Simulation summary

* pyrochlore lutetium stannate (Lu2Sn2O7): r2SCAN, quasi-harmonic to first order, at constant pressure, with the electrons' part, if any heat capacity at constant pressure at 300 K by r2SCAN 218 J/(mol K) [experiment: heat capacity = 212.4 J/(mol K) (powder, 298.15 K, adiabatic calorimetry)]
* Cr2O(PO4)2 (Pnma): r2SCAN+U energy above hull 94 meV/atom, states at Fermi level 0.14 per eV per atom, unenhanced Sommerfeld coefficient 4.4 mJ/(mol K²), density 3.20 g/cm³
* AgTaSc (P4/nmm): r2SCAN meta-GGA energy above hull 94 meV/atom, cohesive energy 5.04 eV/atom, states at Fermi level 0.59 per eV per atom, unenhanced Sommerfeld coefficient 4.20 mJ/(mol K²), density 9.56 g/cm³, formation energy with spin-orbit coupling -0.088 eV/atom
* Zn2TeO3F2 (Pnma): r2SCAN meta-GGA vibrational entropy (50 K) 13.6 J/(mol K), vibrational entropy (100 K) 52.0 J/(mol K), vibrational entropy (200 K) 129.6 J/(mol K), vibrational entropy (298 K) 190.4 J/(mol K), vibrational entropy (600 K) 315.2 J/(mol K), vibrational entropy (1000 K) 413.6 J/(mol K)